formula  symmetry  case  experimental value  method  remark  result
ZrPdGeSi  Pmn2$_{1}$  -  -  PBEsol+DMFT  -  electronic heat capacity coefficient γ 1.928 mJ/(mol K²)
a-Ti$_{0.77}$Hf$_{0.23}$O$_{x}$  -  -  -  r²SCAN+rVV10  a learned potential made the glass  vibrational entropy at 300 K 2.12 k_B per atom; zero-point energy 73.5 meV/atom
NiAuSn6  R-3  -  -  r2SCAN  -  energy above hull 119 meV/atom; cohesive energy 3.43 eV/atom; states at Fermi level 0.43 per eV per atom; unenhanced Sommerfeld coefficient 8.08 mJ/(mol K²); density 8.37 g/cm³; formation energy with spin-orbit coupling 0.021 eV/atom
WP$_{3}$O$_{9}$  Cc  -  -  r²SCAN+U  -  vibrational entropy (50 K) 20 J/(mol K); vibrational entropy (100 K) 61 J/(mol K); vibrational entropy (200 K) 143 J/(mol K); vibrational entropy (298 K) 214 J/(mol K); vibrational entropy (600 K) 382 J/(mol K); vibrational entropy (1000 K) 530 J/(mol K)
Ba12InGa5  C2/m  -  -  r2SCAN  -  energy above hull 39 meV/atom; cohesive energy 2.60 eV/atom; states at Fermi level 0.74 per eV per atom; unenhanced Sommerfeld coefficient 31.3 mJ/(mol K²); density 4.41 g/cm³
cobalt hydroxychloride (Co2(OH)3Cl)  C2/m  -  -  r²SCAN+U  -  isochoric heat capacity (50 K) 24.3 J/(mol K); isochoric heat capacity (100 K) 63.0 J/(mol K); isochoric heat capacity (200 K) 115.2 J/(mol K); isochoric heat capacity (298 K) 145.8 J/(mol K); isochoric heat capacity (600 K) 181.8 J/(mol K); isochoric heat capacity (1000 K) 196.2 J/(mol K)
sodium molybdate (Na2MoO4)  Fddd  -  Na2MoO4 (Fd-3m): heat capacity 141.7 J/(mol K) (298.15 K, evaluated compilation)  r2SCAN  -  isochoric heat capacity (50 K) 39.9 J/(mol K); isochoric heat capacity (100 K) 79.8 J/(mol K); isochoric heat capacity (200 K) 119.0 J/(mol K); isochoric heat capacity (298 K) 137.9 J/(mol K); isochoric heat capacity (600 K) 161.0 J/(mol K); isochoric heat capacity (1000 K) 169.4 J/(mol K)
Ba$_{8}$SrCa$_{2}$  C2/m  -  -  r2SCAN  -  energy above hull 4 meV/atom; cohesive energy 2.03 eV/atom; states at Fermi level 0.69 per eV per atom; unenhanced Sommerfeld coefficient 18.0 mJ/(mol K²); density 3.09 g/cm³
LaRuAs$_{2}$  I4/mmm  -  -  r2SCAN  -  energy above hull 76 meV/atom; cohesive energy 5.00 eV/atom; states at Fermi level 0.33 per eV per atom; unenhanced Sommerfeld coefficient 3.08 mJ/(mol K²); density 7.51 g/cm³
TlAcI  R-3m  -  -  r²SCAN+rVV10  -  isochoric heat capacity (50 K) 50.4 J/(mol K); isochoric heat capacity (100 K) 66.9 J/(mol K); isochoric heat capacity (200 K) 72.6 J/(mol K); isochoric heat capacity (298 K) 73.8 J/(mol K); isochoric heat capacity (600 K) 74.7 J/(mol K); isochoric heat capacity (1000 K) 74.7 J/(mol K)
Co3Rh5  P4/mmm  on the lattice of Co3Pt5  -  PBEsol+DMFT  -  electronic heat capacity coefficient γ 90.96 mJ/(mol K²)
MgGaAlS$_{4}$  I-4  -  -  r2SCAN  -  isochoric heat capacity (50 K) 31.5 J/(mol K); isochoric heat capacity (100 K) 74.9 J/(mol K); isochoric heat capacity (200 K) 128.8 J/(mol K); isochoric heat capacity (298 K) 150.5 J/(mol K); isochoric heat capacity (600 K) 168.0 J/(mol K); isochoric heat capacity (1000 K) 172.2 J/(mol K)